With DFT-r2SCAN, we obtain for BiYI₆ (space group R3) a highest vibration at Γ, without the longitudinal shift of 170 cm⁻¹, a frequency of the strongest Raman line of 108 cm⁻¹, a scattering efficiency of the strongest Raman line above 50 cm⁻¹ of 1177.8 10⁻⁹ per cm and steradian, a scattering efficiency of all the Raman lines above 50 cm⁻¹, longitudinal ones aside of 2637.4 10⁻⁹ per cm and steradian and a share of the strongest Raman line in the area of all above 50 cm⁻¹, longitudinal ones aside of 45 %.
Calculations on Sr₂OTe (space group P3₁21) with DFT-HSE06 yield a formation energy of -2.28 eV/atom.
Calculations on Au₃CsS₂ (space group P3̄m1) with r2SCAN+rVV10 yield a formation energy of -0.52 eV/atom.
With PET-OMAD-S (machine-learned potential), we obtain for sodium yttrium sulfide (space group R3̄m) (on the lattice of NaInS2) a lowest optical phonon at the zone centre (negative if imaginary) of 141.9 cm⁻¹.
With r2SCAN+rVV10, we obtain for OsThO₄Cl₄ (space group F4̄3m) a density of 3.28 g/cm³ and a cohesive energy of 4.78 eV/atom.
Calculations on BaMg2Au4Si2 (space group P4/mmm) with DFT-r2SCAN yield a phonon-limited resistivity at 300 K along the best direction in r2SCAN of 16.98 μΩ cm, a ratio of the highest to the lowest resistivity by direction in r2SCAN of 1.45, a phonon-limited resistivity at 77 K by Ziman's formula in r2SCAN of 3.71 μΩ cm, a rise of the phonon-limited resistivity with temperature at 300 K in r2SCAN of 0.354 % per K, a Drude lifetime of the electrons at 300 K in r2SCAN of 9.4 fs and a plasma energy in r2SCAN of 5.23 eV.
Calculations on Pb₆SnC₇O₂₁ (space group P6₃) with DFT-HSE06 yield a calculated band gap of 4.06 eV.
Calculations on Au₃CsSe₂ (space group P3̄m1) with DFT-r2SCAN yield a hole mass (harmonic mean over directions) of 0.589 m_e.
As measured, KCrF3 (C2/m) has an ordered moment of 3.34 μB (for Cr, at 10 K, by neutron diffraction, on a polycrystal). With r2SCAN+U+rVV10, we obtain for tetragonal perovskite potassium trifluorochromate(II) a largest atomic moment of 3.10 μB, a magnetisation of 0.00 T and a lead of parallel spins over the best other order of -3 meV per magnetic atom.
Calculations on CoCs₂Cl₆ (space group I4/mmm) with r2SCAN+U+rVV10 (remark: the magnetic order is undecided) yield a magnetisation of 0.00 T.
With DFT-PBEsol, we obtain for LuRbF₄ (space group R3̄m) a lattice constant c of 21.74 Å and a density of 5.874 g/cm³.
Calculations on In4PbBi4 (space group P3m1) with DFT-r2SCAN yield a density of 7.11 g/cm³, an energy above competing phases of 27 meV/atom, a cohesive energy of 2.44 eV/atom and a states at Fermi level of 0.07 per eV per atom.
With DFT-r2SCAN, we obtain for Bi7O12 (space group R-3) a density of 9.23 g/cm³, an energy above competing phases of 51 meV/atom, a cohesive energy of 3.79 eV/atom and a states at Fermi level of 0.51 per eV per atom.
Calculations on KNaCoO3 (space group P21) with r2SCAN+rVV10 yield a formation energy of -1.48 eV/atom.
With DFT-HSE06, we obtain for Na₂Cs₂H₃F (space group P4/nmm) a calculated least direct gap of 4.17 eV.
Calculations on SnNH₂F (space group P2₁/m) with HSE06+D3 yield a calculated band gap of 2.50 eV.